| formula | method | Gd spin magnetic moment ms [μ_B] | experiment |
|---|---|---|---|
| NaCl-type GdN | DFT (PBE) | 6.87 | GdN (Fm-3m): ordered moment 7 μB (film, 79.4 nm, for Gd, SQUID saturation magnetisation) |